## L12-ordered CrPt₃
GGA-PBEsol results
V/N: 14.4 Å³ per atom
lab value: volume 14.52 Å³/atom (diffraction)

## rhombohedral Mo₆Ni₇ (R3̄m)
r²SCAN results
V/N: 12.6 Å³ per atom

## Ruddlesden–Popper Sr3Ti2O7 (I4/mmm)
r²SCAN results
V/N: 13.0 Å³ per atom
lab value: volume 12.92 Å³/atom (diffraction)

## Dy2CuAu (Fm-3m)
GGA-PBEsol results
V/N: 21.4 Å³ per atom

## monoclinic Y₆AsPSe₄ (C2/m)
PET-OMAD-S (machine-learned potential) results
V/N: 22.9 Å³ per atom

## orthorhombic Ba₄SrMgN₂Bi₂ (Cmmm)
SevenNet-0 (machine-learned potential) results
V/N: 31.8 Å³ per atom

## PbCd2ZnSe4 (Pm)
BEEF-vdW results
V/N: 30.7 Å³ per atom

## monoclinic CaVOS₂ (C2/m)
r²SCAN results
V/N: 16.2 Å³ per atom

## tetragonal In₂GaP₂As (I4mm)
MACE-MPA-0 (machine-learned potential) results
V/N: 20.6 Å³ per atom

## orthorhombic MgGeZn₂S₄ (Pmm2)
r²SCAN+rVV10 results
V/N: 24.3 Å³ per atom

## tetragonal MgRh₂Si (P4/mmm)
r²SCAN results
V/N: 13.6 Å³ per atom

## rhombohedral In₄Al₄SbAs₇ (R3m)
HSE06 results
V/N: 26.4 Å³ per atom

## orthorhombic Ca₂NiP (Amm2)
r²SCAN results
V/N: 21.6 Å³ per atom

## monoclinic NbIr₅ (P2/m)
HSE06 results
V/N: 14.4 Å³ per atom

## tetragonal BaAl₄ (I4/mmm)
r²SCAN results
V/N: 23.6 Å³ per atom

## KRbMg3GeP4 (P2)
GGA-PBEsol results
V/N: 24.6 Å³ per atom